Computed values

Task: estimate the DFT-r2SCAN result for Ti4Cr2In5 (P2/m).
Answer: energy above the convex hull 111 meV/atom, cohesive energy per atom 3.53 eV/atom, electronic DOS g(EF) 0.45 per eV per atom, γ_bare 11.6 mJ/(mol K²) and ρ_calc 6.91 g/cm³

Task: estimate the r2SCAN+rVV10 result for rhombohedral TlNdS₂ (R3̄m).
Answer: heat capacity at constant volume (50 K) 41.6 J/(mol K), heat capacity at constant volume (100 K) 70.0 J/(mol K), heat capacity at constant volume (200 K) 90.0 J/(mol K), heat capacity at constant volume (298 K) 95.2 J/(mol K), heat capacity at constant volume (600 K) 98.4 J/(mol K) and heat capacity at constant volume (1000 K) 99.2 J/(mol K)

Q: What does DFT-r2SCAN give for tetragonal Y₅Al₃ (I4/mcm)?
A: The energy above the convex hull is 7 meV/atom, the cohesive energy per atom is 4.29 eV/atom, the electronic DOS g(EF) is 0.69 per eV per atom, the γ_bare is 13.04 mJ/(mol K²) and the ρ_calc is 4.00 g/cm³.

Q: What does r2SCAN+U give for orthorhombic BaSr₇Co₂Fe₆O₂₄ (Amm2)?
A: The energy above the convex hull is 33 meV/atom, the electronic DOS g(EF) is 0.14 per eV per atom, the γ_bare is 12.8 mJ/(mol K²) and the ρ_calc is 5.74 g/cm³.

Q: What does r2SCAN+DMFT at 600 K with a fixed double counting, paramagnetic give for tetragonal FeS (P4/nmm) (double counting: fixed, bands: r2scan, kelvin: 600)?
A: The DMFT bandgap Eg in the PM phase is 0.0 eV, the DMFT mass renormalization is 1.38, the γ per formula unit (DMFT) is 2.5 mJ/(mol K²), the largest long-time local moment (z component, paramagnetic DMFT) is 0.17 Bohr magnetons and the highest DMFT-calculated instantaneous local moment along the quantization axis is 1.74 Bohr magnetons.
Experiment gives FeS (P-62c) a band gap of 0.1 eV (p-type). Experiment gives FeS (P4/nmm) a Sommerfeld coefficient of 5.1 mJ/(mol K²) (at a low temperature, from the heat capacity, on a single crystal).

Q: What does r2SCAN+rVV10 give for amorphous Si44Se56 (remark: a learned potential made the glass)?
A: The vibrational entropy (300 K) is 3.84 k_B per atom and the zero-point energy is 42.8 meV/atom.

Task: estimate the DFT-PBEsol result for PdPtAs4 (P21/c).
Answer: directionally averaged linear coefficient of thermal expansion (CTE) at room temperature 7.862 ×10⁻⁶ K⁻¹, mean Gruneisen parameter ⟨γ⟩ (300 K) 1.550, constant-pressure heat capacity at room temperature 141.06 J/(mol K) and entropy at 298.15 K 180.96 J/(mol K)

Task: estimate the PBEsol+DMFT result for orthorhombic CoAu₃Ni₃ (Imm2).
Answer: electronic specific heat coefficient 88.34 mJ/(mol K²)

Task: estimate the DFT-r2SCAN result for Sc6RhAg (I4/mmm).
Answer: energy above the convex hull 82 meV/atom, cohesive energy per atom 4.34 eV/atom, electronic DOS g(EF) 0.59 per eV per atom, γ_bare 11.12 mJ/(mol K²) and ρ_calc 4.60 g/cm³

Q: What does PBEsol+DMFT give for Fe5InAl4 (P4/mmm)?
A: The electronic specific heat coefficient is 94.85 mJ/(mol K²).

Task: estimate the DFT-r2SCAN result for trigonal Al₃AsSb₂ (P3m1).
Answer: lowest ω_opt(Γ) (< 0 if imaginary) 50.67 1/cm, directionally averaged linear coefficient of thermal expansion (CTE) at room temperature 4.461 ×10⁻⁶ K⁻¹, CTE perpendicular to c at room temperature 4.720 ×10⁻⁶ K⁻¹, linear thermal expansion coefficient parallel to the c axis at room temperature 3.944 ×10⁻⁶ K⁻¹, mean Gruneisen parameter ⟨γ⟩ (300 K) 0.591 and constant-pressure heat capacity at room temperature 135.42 J/(mol K)

Task: estimate the DFT-r2SCAN result for orthorhombic LaZrCu₁₀ (Pmmm).
Answer: energy above the convex hull 44 meV/atom, cohesive energy per atom 4.14 eV/atom, electronic DOS g(EF) 0.68 per eV per atom, γ_bare 19.2 mJ/(mol K²) and ρ_calc 8.23 g/cm³